First-principles data

Y<sub>3</sub>BiO<sub>7</sub> (P-1) by DFT-r2SCAN -> rms displacement along one axis at 0 K (Y) 0.036 Å, rms displacement along one axis at 0 K (Bi) 0.026 Å, rms displacement along one axis at 0 K (O) 0.057 Å
L21 TiCo<sub>2</sub>Ga, +4.5% biaxial strain parallel to (001) by DFT (LDA) -> net magnetic moment 0.05 μB/atom; vs experimental value: unstrained TiCo2Ga (Fm-3m): saturation moment per atom 0.1875 μB
ZrMn<sub>4</sub>As<sub>2</sub> (P4<sub>2</sub>/mnm) by DFT-r2SCAN -> field gradient Vzz (Zr) -2.02 ×10²¹ V/m², field gradient's asymmetry (Zr) 0.28, quadrupole coupling size (Zr) 8.61 MHz, highest NQR line (Zr) 2.54 MHz, field gradient Vzz (Mn) -4.20 ×10²¹ V/m², field gradient's asymmetry (Mn) 0.23
Y3RhGa3Ge2 (P-62m) by DFT-r2SCAN -> mean interband ε2 from 800 to 2500 nm 15
Na<sub>2</sub>MnPa<sub>2</sub>Se<sub>6</sub> (C2/m) by r²SCAN+rVV10 -> mean Bader basin volume (Na) 9.6 Å³, mean Bader basin volume (Mn) 13.4 Å³, mean Bader basin volume (Pa) 21.2 Å³, mean Bader basin volume (Se) 37.0 Å³
Ag<sub>2</sub>Ti<sub>4</sub>O<sub>9</sub> (C2/m), Ti self-interstitial (Ti<sub>i</sub>) by r²SCAN with HSE06 band edges (remark: further charges may be stable) -> transition level above valence band (+3/+2) 1.36 eV, transition level below conduction band (+3/+2) 1.81 eV, transition level above valence band (+2/+1) 2.45 eV, transition level below conduction band (+2/+1) 0.72 eV
Ce<sub>3</sub>UN<sub>6</sub> (R-3) by DFT-r2SCAN -> r2SCAN gap without the coupling 1.46 eV
BaHo<sub>2</sub>PdO<sub>5</sub> (P4/mbm), temp. 600 K by DFT-r2SCAN -> lattice thermal conductivity (a) 1.7 W/(m K), lattice thermal conductivity (b) 1.7 W/(m K), lattice thermal conductivity (c) 2.2 W/(m K)
BaGeB2S6 (P1), at 600 K by DFT-r2SCAN -> lattice thermal conductivity within one 100 nm grain (a) 1.4 W/(m K), lattice thermal conductivity within one 100 nm grain (b) 1.2 W/(m K), lattice thermal conductivity within one 100 nm grain (c) 1.1 W/(m K)
NbTa<sub>2</sub>Mo (F-43m) by SCAN+rVV10 -> volume 16.9 Å³/atom
ErAgPb (P-62m) by DFT-r2SCAN -> rms displacement along one axis at 0 K (Er) 0.037 Å, rms displacement along one axis at 0 K (Ag) 0.047 Å, rms displacement along one axis at 0 K (Pb) 0.035 Å
CuAgGeS<sub>3</sub> (Cm) by DFT-r2SCAN -> volume 20.3 Å³/atom
Zn<sub>3</sub>BeO<sub>4</sub> (Pmn2<sub>1</sub>), F atom occupying an O lattice site (F<sub>O</sub>), 2a site, fractional coordinates 0, 0.12, 0.61, growth limit where the defect forms most readily by r²SCAN with HSE06 band edges -> formation energy with Fermi level at valence band top (charge +1) -2.25 eV, formation energy with Fermi level at valence band top (charge 0) 1.18 eV
Pt<sub>2</sub>Al (Pmma) by DFT-r2SCAN (remark: metallic, and in good metals electrons carry most of the heat) -> bulk over shear modulus 2.41, longitudinal sound speed 4.73 km/s, transverse sound speed 2.45 km/s, mean sound speed 2.74 km/s, Debye temperature 334 K, minimum lattice thermal conductivity 0.90 W/(m K)
amorphous La<sub>0.6</sub>Hf<sub>0.4</sub>O<sub>1.528</sub>N<sub>0.115</sub> by r²SCAN with HSE06's shift (remark: a learned potential made the glass) -> calculated Tauc gap 4.336 eV, refractive index at 633 nm 2.115
Fe<sub>2</sub>Pd<sub>2</sub>Au (C2/m) by DFT-r2SCAN -> elastic constant (C46) -7.3 GPa
RhPdGe<sub>2</sub> (Pmc2<sub>1</sub>) by DFT-r2SCAN -> field gradient Vzz (Rh) 3.19 ×10²¹ V/m², field gradient's asymmetry (Rh) 0.35, field gradient Vzz (Pd) 4.28 ×10²¹ V/m², field gradient's asymmetry (Pd) 0.37, quadrupole coupling size (Pd) 68.3 MHz, highest NQR line (Pd) 20.0 MHz
C<sub>12</sub>H<sub>16</sub>CaK<sub>2</sub>N<sub>12</sub>O<sub>16</sub> (C2/m) by r²SCAN+rVV10 -> mean Bader charge (K) 0.91 e, mean Bader charge (Ca) 1.65 e, mean Bader charge (C) 1.97 e, mean Bader charge (O) -1.27 e, mean Bader charge (N) -1.35 e, mean Bader charge (H) 0.58 e
Na<sub>4</sub>VO<sub>4</sub>(OH) (Pnma) by DFT-r2SCAN -> mean Bader charge (Na) 0.88 e, mean Bader charge (V) 2.21 e, mean Bader charge (O) -1.25 e, mean Bader charge (H) 0.51 e
Na<sub>2</sub>Tm<sub>2</sub>B<sub>2</sub>TeO<sub>10</sub> (P2<sub>1</sub>/c) by DFT-r2SCAN -> bulk over shear modulus 2.21, longitudinal sound speed 5.64 km/s, transverse sound speed 3.00 km/s, mean sound speed 3.35 km/s, Debye temperature 440 K, minimum lattice thermal conductivity 1.3 W/(m K)
RbCsMgBrCl<sub>3</sub> (I4mm), +3% biaxial strain parallel to (001) by PET-OMAD-S (machine-learned potential) -> lowest optical phonon at the zone centre (negative if imaginary) 43.92 cm⁻¹
Y3FeGa3Ge2 (P-62m) by DFT-r2SCAN -> resistivity times mean free path along worst axis 384 ×10⁻¹⁶ Ω m²
KBa<sub>4</sub>Np<sub>3</sub>O<sub>12</sub> (R-3) by r²SCAN+U -> energy above hull 2 meV/atom, density 7.16 g/cm³
B2 PrCd(100) covered by monoclinic cobalt monogermanide (001) by r²SCAN+rVV10 -> work of separation 3.55 J/m², shortest distance across 2.60 Å, contact potential 1.15 eV
HfSe<sub>2</sub>Br<sub>2</sub> (P-1) by HSE06+D3(BJ) -> volume 26.2 Å³/atom
Sr<sub>6</sub>SeS<sub>5</sub> (C2/m), Se antisite on the S site (Se<sub>S</sub>), 4g position, fractional coordinates 0, 0.33, 0, growth environment where the defect forms most readily by r²SCAN+rVV10 with HSE06 band edges -> formation energy with Fermi level at valence band top (charge +1) -0.02 eV, formation energy with Fermi level at valence band top (charge 0) 0.03 eV
NiRu<sub>4</sub>Ir<sub>4</sub> (I4/mmm) by DFT-r2SCAN -> absorption of a small sphere in water (400 to 700 nm) 6.6 μm²/μm³, absorption of a small sphere in water (700 to 1350 nm) 1.6 μm²/μm³
As<sub>16</sub>Te<sub>3</sub> (R-3m) by r²SCAN+rVV10 -> states at the Fermi level per eV per atom of its element (As 4s) 0.016, states at the Fermi level per eV per atom of its element (As 4p) 0.077, states at the Fermi level per eV per atom of its element (Te 5s) 0.007, states at the Fermi level per eV per atom of its element (Te 5p) 0.063
thallium(0001) in contact with silicon carbide (10−10) (4H type) by r²SCAN+rVV10 (remark: this method failed its lab check) -> work of separation 1.55 J/m², work of adhesion (at most twice the metal's surface energy) 0.94 J/m², contact angle 0 degrees
Cu<sub>2</sub>CdGeTe<sub>3</sub>Se (Cm), electron carriers by r²SCAN with spin–orbit coupling (remark: The undoped crystal's own electrons and holes change the coefficient by 10 μV/K or more up to 10¹⁹ per cm³ at 300 K, up to 10¹⁹ at 600 K and up to 10²⁰ at 900 K, and the second set's often at heavier doping and lower temperature too. Those values hang on the gap, and on giving electrons and holes the same relaxation time. r2SCAN usually makes a gap too narrow. HSE06 gives these bands a gap of 0.52 eV) -> Seebeck coefficient at 900 K (doping 1e+18 per cm³) -43 μV/K, Seebeck coefficient at 900 K (doping 1e+19 per cm³) -68 μV/K, Seebeck coefficient at 900 K (doping 1e+20 per cm³) -132 μV/K
Ba<sub>4</sub>RhSn (C2/c) by DFT-r2SCAN -> magnetisation 0.042 T, spin polarisation at Fermi level 17 %
BaSrPuO6 (P312) by DFT-HSE06 -> calculated least direct gap 2.46 eV, calculated band gap with spin-orbit coupling 1.99 eV, calculated least direct gap with spin-orbit coupling 1.99 eV